Ba2SmInSe5 in Cmc21 | r2SCAN+rVV10 | bulk/shear modulus ratio 1.78 | longitudinal speed of sound 3.50 km s⁻¹ | transverse sound velocity 1.98 km s⁻¹ | mean sound velocity v_m 2.20 km s⁻¹ | Debye temperature 211 K | minimum lattice thermal conductivity 0.43 W m-1 K-1
hexagonal YIr6Ge3Si in P-6m2 | DFT-r2SCAN (remark: metallic, and in good metals electrons carry most of the heat) | bulk/shear modulus ratio 2.31 | longitudinal speed of sound 5.10 km s⁻¹ | transverse sound velocity 2.67 km s⁻¹ | mean sound velocity v_m 2.99 km s⁻¹ | Debye temperature 358 K | minimum lattice thermal conductivity 0.94 W m-1 K-1
triclinic La5Mo4O16 in P1 | r2SCAN+U | bulk/shear modulus ratio 2.35 | longitudinal speed of sound 5.73 km s⁻¹ | transverse sound velocity 2.99 km s⁻¹ | mean sound velocity v_m 3.34 km s⁻¹ | Debye temperature 419 K | minimum lattice thermal conductivity 1.2 W m-1 K-1
Ba2Ga3Ge in Pmm2 | DFT-r2SCAN (remark: metallic, and in good metals electrons carry most of the heat) | bulk/shear modulus ratio 1.23 | longitudinal speed of sound 4.15 km s⁻¹ | transverse sound velocity 2.60 km s⁻¹ | mean sound velocity v_m 2.86 km s⁻¹ | Debye temperature 279 K | minimum lattice thermal conductivity 0.56 W m-1 K-1
Ni2In-type ytterbium(II) hydride | DFT-r2SCAN | bulk/shear modulus ratio 1.58 | longitudinal speed of sound 3.60 km s⁻¹ | transverse sound velocity 2.11 km s⁻¹ | mean sound velocity v_m 2.33 km s⁻¹ | Debye temperature 318 K | minimum lattice thermal conductivity 0.91 W m-1 K-1
tetragonal Sc2CrRh9 in P4/mmm | DFT-r2SCAN (remark: metallic, and in good metals electrons carry most of the heat) | bulk/shear modulus ratio 1.99 | longitudinal speed of sound 5.90 km s⁻¹ | transverse sound velocity 3.24 km s⁻¹ | mean sound velocity v_m 3.61 km s⁻¹ | Debye temperature 442 K | minimum lattice thermal conductivity 1.2 W m-1 K-1
orthorhombic MgFe6Ga6 in Immm | DFT-r2SCAN (remark: metallic, and in good metals electrons carry most of the heat) | bulk/shear modulus ratio 1.85 | longitudinal speed of sound 5.33 km s⁻¹ | transverse sound velocity 2.99 km s⁻¹ | mean sound velocity v_m 3.32 km s⁻¹ | Debye temperature 411 K | minimum lattice thermal conductivity 1.1 W m-1 K-1
WP3O9 in Cc | r2SCAN+U | bulk/shear modulus ratio 1.70 | longitudinal speed of sound 4.78 km s⁻¹ | transverse sound velocity 2.75 km s⁻¹ | mean sound velocity v_m 3.05 km s⁻¹ | Debye temperature 383 K | minimum lattice thermal conductivity 1.0 W m-1 K-1
Y2CoIr2 in Immm | DFT-r2SCAN (remark: metallic, and in good metals electrons carry most of the heat) | bulk/shear modulus ratio 3.25 | longitudinal speed of sound 4.27 km s⁻¹ | transverse sound velocity 2.00 km s⁻¹ | mean sound velocity v_m 2.25 km s⁻¹ | Debye temperature 248 K | minimum lattice thermal conductivity 0.63 W m-1 K-1
LaNiAl4Ge2 in R-3m | DFT-r2SCAN (remark: metallic, and in good metals electrons carry most of the heat) | bulk/shear modulus ratio 1.53 | longitudinal speed of sound 5.92 km s⁻¹ | transverse sound velocity 3.50 km s⁻¹ | mean sound velocity v_m 3.88 km s⁻¹ | Debye temperature 429 K | minimum lattice thermal conductivity 0.99 W m-1 K-1
tetragonal CaHfPd2 in P4/mmm | DFT-r2SCAN (remark: metallic, and in good metals electrons carry most of the heat) | bulk/shear modulus ratio 2.45 | longitudinal speed of sound 3.91 km s⁻¹ | transverse sound velocity 2.01 km s⁻¹ | mean sound velocity v_m 2.25 km s⁻¹ | Debye temperature 246 K | minimum lattice thermal conductivity 0.59 W m-1 K-1
orthorhombic TmPtGa in Pnma | DFT-r2SCAN (remark: metallic, and in good metals electrons carry most of the heat) | bulk/shear modulus ratio 3.57 | longitudinal speed of sound 3.74 km s⁻¹ | transverse sound velocity 1.69 km s⁻¹ | mean sound velocity v_m 1.90 km s⁻¹ | Debye temperature 213 K | minimum lattice thermal conductivity 0.56 W m-1 K-1
ZrFe3Ge2 in P63/mmc | DFT-r2SCAN (remark: metallic, and in good metals electrons carry most of the heat) | bulk/shear modulus ratio 2.27 | longitudinal speed of sound 5.27 km s⁻¹ | transverse sound velocity 2.78 km s⁻¹ | mean sound velocity v_m 3.11 km s⁻¹ | Debye temperature 378 K | minimum lattice thermal conductivity 1.0 W m-1 K-1
tetragonal Pd5Pt4Al4 in I4/m | DFT-r2SCAN (remark: metallic, and in good metals electrons carry most of the heat) | bulk/shear modulus ratio 3.54 | longitudinal speed of sound 4.61 km s⁻¹ | transverse sound velocity 2.09 km s⁻¹ | mean sound velocity v_m 2.35 km s⁻¹ | Debye temperature 287 K | minimum lattice thermal conductivity 0.82 W m-1 K-1
γ-lithium iron dioxide | r2SCAN+U | bulk/shear modulus ratio 1.55 | longitudinal speed of sound 7.69 km s⁻¹ | transverse sound velocity 4.53 km s⁻¹ | mean sound velocity v_m 5.02 km s⁻¹ | Debye temperature 720 K | minimum lattice thermal conductivity 2.2 W m-1 K-1 [measured: LiFeO2 (alloy, Fm-3m): Debye temperature 592 K (calorimetric, T³ term of low-temperature heat capacity)]
langbeinite-type Cs2Mg2W3O12 | DFT-r2SCAN | bulk/shear modulus ratio 1.43 | longitudinal speed of sound 3.94 km s⁻¹ | transverse sound velocity 2.37 km s⁻¹ | mean sound velocity v_m 2.62 km s⁻¹ | Debye temperature 303 K | minimum lattice thermal conductivity 0.73 W m-1 K-1